K2CeMnO4 (P2/m)
functional: r²SCAN+U
avg. Bader charge (K): 0.81 e
avg. Bader charge (Ce): 2.28 e
avg. Bader charge (Mn): 1.49 e
avg. Bader charge (O): -1.35 e

ErGePd (Imm2)
functional: DFT-r2SCAN
remark: metallic, and in good metals electrons carry most of the heat
K/G: 2.22
v_l: 4.23 km/s
transverse speed of sound: 2.24 km/s
average sound speed v_avg: 2.51 km/s
Debye temperature θ_D: 280 K
lower limit of lattice thermal conductivity: 0.68 W/mK

Br8RbTi2 (P-1)
functional: DFT-HSE06
maximum absolute site-projected moment within Ti spheres: 0.79 Bohr magnetons

cubic Mg2Sn(111) on top of rhombohedral Sb2Te3(0001)
functional: r²SCAN+rVV10
work of separation (WoS): 0.47 J/m^2
d_min (film–substrate): 2.96 Å

AlC2Hf (P4/mmm), +2.4% uniaxial strain along [001]
functional: HISS
remark: without LO-TO splitting
top zone-centre optical mode: 628 1/cm

L12 Al3Sc, dilute Ir dopant
functional: DFT-r2SCAN
remark: it replaces Al
solution energy at the solubility limit: 0.85 eV
change in volume on solute incorporation: -3.7 Å³ per solute atom

PScZr (Pnma)
functional: DFT-r2SCAN
elastic constant C44: 78.9 GPa
elastic constant C55: 65.8 GPa
elastic constant C66: 100 GPa

GaI4In2Rb (P2/m)
functional: MN15
calculated band gap: 3.25 eV

BaBi2O5 (Cmcm)
functional: DFT-r2SCAN
electric field gradient V_zz at Ba: 16.6 ×10²¹ V/m²
Ba quadrupolar asymmetry parameter η_Q: 0.60
size of the Ba NMR quadrupolar coupling C_Q: 94.5 MHz
highest ν_NQR(Ba): 50.0 MHz
electric field gradient V_zz at Bi: -27.6 ×10²¹ V/m²
Bi quadrupolar asymmetry parameter η_Q: 0.20

Br2Fe2O4Sr3 (I4/mmm)
functional: DFT-HSE06
remark: doubtful: the run may have ended in a false, metastable or unconverged electronic or spin state
calculated band gap: 0.00 eV

CrGaSe3 (Cmc21)
functional: r²SCAN+rVV10
average volume per atom: 22.3 Å³ per atom
experiment: CrGaSe3 (Pnma): volume = 23.41 Å³/atom (diffraction)

F6KTlW (P-31c)
functional: r²SCAN+U
electric field gradient V_zz at W: 39.3 ×10²¹ V/m²
W quadrupolar asymmetry parameter η_Q: 0.00
electric field gradient V_zz at F: 8.10 ×10²¹ V/m²
F quadrupolar asymmetry parameter η_Q: 0.35

Ba4Mn3O12Ti (R-3m)
functional: r²SCAN+U
Ba 5p orbital occupancy per atom: 5.9
occupied Ba 5p band centre relative to the VBM: -10.29 eV
Mn 3d orbital occupancy per atom: 4.8
occupied Mn 3d band centre relative to the VBM: -3.69 eV
Ti 3d orbital occupancy per atom: 2.0
occupied Ti 3d band centre relative to the VBM: -2.97 eV

CuGaIr (P-6m2)
functional: DFT-r2SCAN
Ga 4p orbital occupancy per atom: 2.4
centre of gravity of the occupied Ga 4p states with respect to the Fermi energy: -4.62 eV

CsRb(BH4)2 (R-3m)
functional: DFT-r2SCAN
m_h* (ab plane): 4.9 mₑ
m*_h,∥c: 4.6 mₑ

InLiSeTe (I212121)
functional: r²SCAN+rVV10
In 5s orbital occupancy per atom: 1.1
occupied In 5s band centre relative to the VBM: -5.48 eV
In 5p orbital occupancy per atom: 1.6
Te 5s orbital occupancy per atom: 1.7
occupied Te 5s band centre relative to the VBM: -10.15 eV
Te 5p orbital occupancy per atom: 4.6

N35PY30Zr6 (Cm), no spin
functional: DFT-r2SCAN
average volume per atom: 14.3 Å³ per atom

ScHfCu6 (Pmm2)
functional: DFT-r2SCAN
calculated band gap: 0.00 eV

AgCuHf4 (P4/mmm)
functional: DFT-PBEsol
heat of formation: -0.15 eV per atom

HgYb (Pm-3m), (110) surface, 7.8 Å film
functional: DFT-HSE06
remark: doubtful: it includes the strain energy of another functional's geometry
surface energy: 0.70 J/m^2

AuClTe2 (Cmcm), electrons in the conduction band
functional: r²SCAN with spin–orbit coupling
remark: The undoped crystal's own electrons and holes change the coefficient by 10 μV/K or more up to 10²⁰ per cm³ at 300 K, up to 10²¹ at 600 K and up to 10²¹ at 900 K, and the second set's often at heavier doping and lower temperature too. Those values hang on the overlap, and on giving electrons and holes the same relaxation time. r2SCAN can close a real gap. HSE06 gives these bands no gap
Seebeck coefficient S at T = 900 K and doping concentration 1e+18 cm⁻³: -9 uV/K
Seebeck coefficient S at T = 900 K and doping concentration 1e+19 cm⁻³: -11 uV/K
Seebeck coefficient S at T = 900 K and doping concentration 1e+20 cm⁻³: -28 uV/K
Seebeck coefficient S at T = 900 K and doping concentration 1e+21 cm⁻³: -102 uV/K

Ga2Rh4Y3 (C2/m)
functional: DFT-r2SCAN
elastic constant C46: 9.0 GPa

F-43m ZnTe(110) on P21/c As2Se3(010)
functional: r²SCAN+rVV10
work of separation (WoS): 0.275 J/m^2
d_min (film–substrate): 2.78 Å
interface dipole potential: 0.381 eV

LaS3Sc (Cmcm)
functional: BLYP
calculated band gap: 0.69 eV